Computed values

[RS-DDH] thortveitite-type Sc₂Si₂O₇: theoretical maximum bandgap in the neighbourhood of the Fermi energy = 7.638 eV, theoretical occupied-unoccupied gap = 7.638 eV
[DFT-r2SCAN] Fe4Ni15Sn [P4/mmm]: volume per atom = 11.2 Å^3/atom
[rMS-RPBEl] Mg₃Sn₃Se₄Te₂ [C2/m, #12]: DOS near EF (about ±0.4 eV) = 0.069 states/eV per atom
[r²SCAN+rVV10] C5H10Cl4N3O2P3 [P-1]: hole mass 11° off the a-axis = 6.3 m_0, hole mass mh at 8 degrees from [011̄] = 14 m_0, hole mass mh at 12 degrees from [011] = 34 m_0
[HSEsol] ordered TiSe₁.₂₅Te₀.₇₅ [P3m1, #156], on the lattice of Mo4Se5Te3: theoretical energy gap = 0.00 eV
[r²SCAN+rVV10] C₁₂H₁₈MoS₆ [P1̄, #2]: electron effective mass for density of states calculations = 4.3 m_0, effective conduction band density of states (300 K) = 2.2e+20 per cm³, ΔE to next CB = 0.00 eV, effective mass (holes) = 18 m_0, valence-band density-of-states effective mass = 11 m_0, 300 K effective density of valence-band states NV = 8.8e+20 per cm³
[DFT-PBEsol] (010)-oriented Ca₂ZrO₄ surface [Pbam, #55], 4.9 Å film: surface EA = 1.58 eV
[DFT-r2SCAN] Ta₅Si₄ [Pnma, #62]: bulk elastic modulus = 216 GPa
[vdW-DF-cx] rock-salt NaF [Fm-3m]: bulk elastic modulus = 44 GPa; vs experimental value: bulk modulus = 45.7 GPa
[DFT-r2SCAN] NiFeTe3 [P-6c2]: largest on-site spin moment (sphere-integrated) = 2.93 Bohr magnetons, energy of the most stable non-altermagnetic spin configuration with respect to the most stable altermagnetic one = -94 meV per magnetic atom
[r²SCAN+rVV10] Ba₆Bi₂PTe [P2₁/c, #14]: net magnetic moment μ = 0.10 Bohr magnetons per atom
[DFT-r2SCAN] Nb₅Cr [Cmmm, #65], -1.2% biaxial strain in the (010) plane: volume per atom = 16.9 Å^3/atom
[r²SCAN shifted to the HSE06 gap] Ba₆Zn₆HfS₁₄ [I4/mcm, #140]: index of refraction at 589 nm for light polarized perpendicular to the c-axis = 2.39, refractive index along the c axis at 589 nm = 2.46
[DFT-r2SCAN] Y₂RuPtAl₄ [Amm2, #38]: average QTAIM atomic volume of Y = 15.9 Å^3, average QTAIM atomic volume of Ru = 34.5 Å^3, average QTAIM atomic volume of Pt = 35.5 Å^3, average QTAIM atomic volume of Al = 12.7 Å^3
[DFT-r2SCAN] IrZn₄ [C2/c, #15]: occupation n_5d per Ir atom = 8.6, mean energy of the filled iridium 5d states measured from the Fermi level = -2.80 eV, occupation n_3d per Zn atom = 10, mean energy of the filled zinc 3d states measured from the Fermi level = -7.69 eV
[DFT (LDA)] CdMnSe₂ [Cm, #8], -1.6% biaxial strain in the (001) plane: net magnetic moment μ = 0.00 Bohr magnetons per atom
[DFT-r2SCAN] Sc₆GeTe₂Se₃ [C2/m, #12]: (ρλ)_max (worst transport axis) = 25.0 ×10⁻¹⁶ Ω m²
[AM05] ZnGaSnBi₂Sb [Imm2, #44] (remark: doubtful): DOS near EF (about ±0.4 eV) = 0.168 states/eV per atom
[r²SCAN + SOC] Cs3B6H12S4Br [P63mc], holes (remark: The holes are so heavy that they may hop rather than move in bands, which the calculation assumes): S (900 K, doping 1e+18 cm⁻³) = 796 μV/K, S (900 K, doping 1e+19 cm⁻³) = 597 μV/K, S (900 K, doping 1e+20 cm⁻³) = 399 μV/K, S (900 K, doping 1e+21 cm⁻³) = 204 μV/K
[r²SCAN shifted to the HSE06 gap] LaIr₂O₆ [P3̄1m, #162]: n∞ = 3.80, electronic dielectric constant = 14.4, double refraction at long wavelengths = 1.407, birefringence (λ = 589 nm) = 1.271, direct absorption edge (α = 1 μm⁻¹) = 0.87 eV
[SevenNet-l3i5 (machine-learned potential)] Al₂GeS [I4̄2d, #122], -0.5% biaxial strain in the (110) plane: lowest ω_opt(Γ) (< 0 if imaginary) = 85.89 cm⁻¹
[DFT-r2SCAN] La₂PdN₂ [I4/mmm, #139]: energy separation between the two highest valence bands = 0.00 eV
[PET-MAD-S 1.6 (machine-learned potential)] MgCd3Se2Te2 [Cmm2] (remark: without LO-TO splitting): highest-frequency Γ mode without LO–TO splitting = 265 cm⁻¹
[DFT-HSE06] RbLiPuCl₅ [C2/c, #15]: theoretical energy gap = 3.51 eV